## ZrNiGa5 [No. 123]
r2SCAN results
volume: 16.1 Å³ per atom

## Fe2Pt2PdMn2Ni [No. 12]
PBEsol results
volume: 13.0 Å³ per atom

## Sc4Mn2Ga3C3 [C2/c]
r2SCAN results
volume: 14.6 Å³ per atom

## Ho2OSeF2 [No. 176]
r2SCAN results
volume: 15.5 Å³ per atom

## Na3TaSe2S2 [No. 42]
AM05 results
volume: 30.6 Å³ per atom

## LiSr2NTe [No. 123]
PET-OMAD-S (machine-learned potential) results
volume: 22.9 Å³ per atom

## NaAg2AlCl6 [No. 146]
r2SCAN results
volume: 22.4 Å³ per atom

## Cs2NaTlSb2 [No. 72]
r2SCAN+rVV10 results
volume: 39.3 Å³ per atom

## BaLaGa3O7 [No. 35]
r2SCAN results
volume: 15.1 Å³ per atom

## Zn3Al5 [No. 65]
HISS+SOC results
volume: 15.9 Å³ per atom

## Cs2ScInTe4 [No. 5]
r2SCAN results
volume: 45.2 Å³ per atom

## NH4Mo6S12·3NH3 [No. 6]
r2SCAN+rVV10 results
volume: 14.2 Å³ per atom

## Pu2Co [No. 189], +1.2% biaxial strain parallel to (0001)
r2SCAN results
remark: doubtful: it relaxed to a cell whose proportions differ from the given one's by over 8%
volume: 22.1 Å³ per atom

## Ni2AgAl3 [No. 156]
MACE-MPA-0 (machine-learned potential) results
volume: 14.2 Å³ per atom

## MgHf3N4 [No. 221]
r2SCAN results
volume: 11.2 Å³ per atom

## NbOBr2 [C2]
HSE06+D3 results
volume: 23.4 Å³ per atom

## Ta2W3N5 [No. 38]
PET-OMat-S (machine-learned potential) results
volume: 10.6 Å³ per atom

## Sc4Ir3In [No. 123]
r2SCAN results
volume: 17.8 Å³ per atom

## NiTlSe [No. 12]
PET-OMat-S (machine-learned potential) results
volume: 23.2 Å³ per atom

## La4O [No. 221]
r2SCAN+rVV10 results
volume: 27.6 Å³ per atom

## silver hexafluorogermanate [No. 14]
r2SCAN results
volume: 13.3 Å³ per atom

## NbMo6 [No. 166]
PBEsol results
volume: 15.6 Å³ per atom

## TaRh2Al [No. 225]
PBEsol results
volume: 14.7 Å³ per atom

## hexaindium heptasulfide [No. 11], -2.25% biaxial strain parallel to (010)
PBEsol results
volume: 21.9 Å³ per atom
measured: unstrained In6S7 (P21/m): volume 22.86 Å³/atom (diffraction)

## Rh2Ge3 [No. 12]
r2SCAN results
volume: 16.2 Å³ per atom

## Ni2MnTe6 [No. 12]
r2SCAN+rVV10 results
volume: 24.8 Å³ per atom

## ScAlN2 [P4/mmm], at 1.5 GPa
PBEsol results
volume: 9.9 Å³ per atom

## ZrNb6C2N5 [No. 44]
r2SCAN results
volume: 11.1 Å³ per atom

## Y4Fe2InGe4 [C2/m]
r2SCAN results
volume: 20.4 Å³ per atom

## Sc4P2SbAsO16 [No. 71], uniaxial [010] strain of -2.4%
PBEsol results
volume: 10.2 Å³ per atom

## C13H10N2O6 [No. 2]
r2SCAN+rVV10 results
volume: 9.4 Å³ per atom

## nickel trialuminide [No. 12], uniaxial [100] strain of +1%
HSE06 results
remark: doubtful: it relaxed to a cell whose proportions differ from the given one's by over 8%
volume: 14.2 Å³ per atom